Simulation summary

DFT-HSE06 run on ordered In₀.₇₅Ga₀.₂₅P (P4̄3m) finished: calculated lowest direct bandgap = 1.57 eV, calculated Eg^SOC = 1.54 eV; vs experiment: In0.75Ga0.25P (P63mc): band gap = 1.6 eV (nanostructure, 10 K, photoluminescence assigned to band-to-band emission)
DFT-HSE06 run on CsYCoS₃ (cesium yttrium cobalt sulfide) (Cmcm) finished: calculated lowest direct bandgap = 2.57 eV
r2SCAN+U+rVV10 run on FrV₂Cl₈ (francium vanadium chloride) (C2/m) finished: vanadium 3d density of states at the Fermi energy per eV per vanadium atom = 2.28, chlorine 3p density of states at the Fermi energy per eV per chlorine atom = 0.30
r2SCAN with HSE06 band edges run on monoclinic silver indium tungsten oxide (P2/c, #13), thulium on the silver site (remark: further charges may be stable) finished: zero-phonon line for hole capture in charge state +1 = 2.51 eV, lattice relaxation energy for hole capture by the +1 charge state = 0.71 eV, mean phonon energy ħω for hole capture at q = +1 = 72 meV, lower limit on the Huang–Rhys factor for hole capture by a center of charge +1 = 9.8, classical barrier ΔEb for non-radiative hole capture in the +1 charge state = 1.14 eV, luminescence band maximum for radiative capture of a hole by the defect with charge +1 = 1.80 eV
rVV10 run on BiGaSeTe₂ (R3̄m) finished: lowest q = 0 optical phonon frequency ν_opt (minus sign if imaginary) = -44.78 cm⁻¹
r2SCAN, with independent particles run on TaNiB (tantalum nickel boride) (Cmcm) finished: k (film, λ = 365 nm) = 2.96, film refractive index at 365 nm = 3.18
r2SCAN+U run on rutile NiF2 (P42/mnm) finished: electron DOS mass mde = 2.4 m_e, effective conduction band density of states (300 K) = 9.2e+19 cm⁻³, separation between the lowest conduction band and the next one of the same spin = 0.40 eV, hole effective mass mh* = 2.4 m_e, hole DOS effective mass = 7.3 m_e, hole effective density of states (Nv) at 300 K = 4.9e+20 cm⁻³
DFT-r2SCAN run on Dy-Zn compound DyZn₅ (P6/mmm) finished: free-carrier plasma frequency = 5.22 eV, rms electron group velocity at EF = 7.79 ×10⁵ m/s, ρ·λ = 14.6 ×10⁻¹⁶ Ω m², ħω_p,min = 4.96 eV, maximum plasma frequency = 5.71 eV, ρλ along the most favorable axis = 13.1 ×10⁻¹⁶ Ω m²